Fe$_{2}$Pt$_{5}$Zn (I4/mmm, #139), in the unit cell of Fe$_{2}$Ni$_{5}$Zn by r2SCAN → net magnetization 0.74 Bohr magnetons per atom
LaSc (P4/mmm, #123) by r2SCAN → R at λ = 450 nm 54 %, R at λ = 550 nm 58 %, R at λ = 633 nm 62 %, R at λ = 650 nm 62 %
HfGe2O6 (C2/c), F on O's site, site 8f at 0.13 0.49 0.95 by HSE06 (remark: further charges may be stable) → (−/+) defect level above the top of the valence band 4.16 eV, (−/+) defect level below the bottom of the conduction band 1.81 eV
Ho$_{2}$(C$_{2}$O$_{4}$)(HPO$_{3}$)$_{2}$·4H$_{2}$O (P$\bar{1}$, #2) by r2SCAN → 45 component of the elastic stiffness tensor in Voigt notation -4.7 GPa, 46 component of the elastic stiffness tensor in Voigt notation 0.2 GPa, 56 component of the elastic stiffness tensor in Voigt notation 1.5 GPa
Zr$_{3}$O (P6$_{3}$22, #182) by SevenNet-0 (machine-learned potential) → mean atomic volume 18.3 Å³/atom; vs lab value: Zr3O (R-3c): volume 17.83 Å³/atom (diffraction)
CaSn$_{3}$Se$_{4}$ (Pm, #6) by r2SCAN+rVV10 → per-atom electron population of the occupied Sn(5s) states 1.8, mean energy of the filled tin 5s states measured from the valence band edge -6.23 eV, per-atom electron population of the occupied Sn(5p) states 1.8, per-atom electron population of the occupied Se(4p) states 4.7, mean energy of the filled selenium 4p states measured from the valence band edge -3.24 eV
Zn$_{2}$Ge$_{3}$O$_{8}$ (C2/m, #12) by r2SCAN → frequency of the strongest Raman-active phonon 698 cm^-1, area % of the strongest Raman peak 39, Raman scattering efficiency of the most intense mode 74 ×10⁻⁹ per cm per sr, total Raman scattering efficiency 190 ×10⁻⁹ per cm per sr, isotropic average of the electronic dielectric tensor 3.73
Co$_{3}$MnSe$_{4}$ (P$\bar{4}$3m, #215) by r2SCAN+U and PBEsol+U → high-frequency dielectric constant 8.78, ionic permittivity 1.79, optical refractive index 2.96, linear birefringence 0.000, reflectance in the transparent region below the gap 0.245, electronic dipole polarizability 32.3 Å³ per formula unit
HfGeSi$_{2}$O$_{8}$ (Immm, #71), neutral O vacancy defect (v$_{O}$) (next to 1 Ge, 1 Hf and 1 Si), supercell size: 36 atoms, reference: pure elements by r2SCAN → energy of formation 4.62 eV
Al$_{7}$BN$_{8}$ (Cm, #8), Sn incorporated on the Al sublattice (Sn$_{Al}$), Wyckoff 4b, (x, y, z) = (0.34, 0.24, 0.17) by r2SCAN with HSE06 band edges → no. of unpaired electrons for defect charge +1 0.00, no. of unpaired electrons for defect charge 0 1, no. of unpaired electrons for defect charge -1 0.00
TiMoInC (P6$_{3}$mc, #186) by TM → formation energy -0.50 eV per atom
TiNi$_{2}$Si$_{2}$ (I4/mmm, #139), Al incorporated on the Si sublattice (Al$_{Si}$), dopant: Al, 5.56% by HSE06 → density of states within about 0.4 eV of the Fermi energy 0.492 states/eV per atom
PdNiIn$_{3}$ (P$\bar{3}$m1, #164), (10$\bar{1}$0) surface, 7.7 Å thick layer by HSEsol → density of states within about 0.2 eV of the Fermi energy 0.350 states/eV per atom
Hf$_{2}$InB (R$\bar{3}$m, #166) by r2SCAN → interband contribution to ε$_{2}$ at 0.5 eV 22, interband contribution to ε$_{2}$ at 0.75 eV 30, interband contribution to ε$_{2}$ at 1 eV 19, interband contribution to ε$_{2}$ at 1.25 eV 14, interband contribution to ε$_{2}$ at 1.5 eV 15, interband contribution to ε$_{2}$ at 2 eV 15
barium orthogermanate (P2$_{1}$/c, #14), O vacancy defect (v$_{O}$), crystallographic site 4e at (0.15, 0.18, 0.14), synthesis conditions most favoring the defect by r2SCAN with HSE06 band edges (remark: further charges may be stable) → formation energy (E$_{F}$ = E$_{g}$/2) 0.40 eV
Ir$_{7}$In (Fm$\bar{3}$m, #225) by r2SCAN → bulk modulus 326 GPa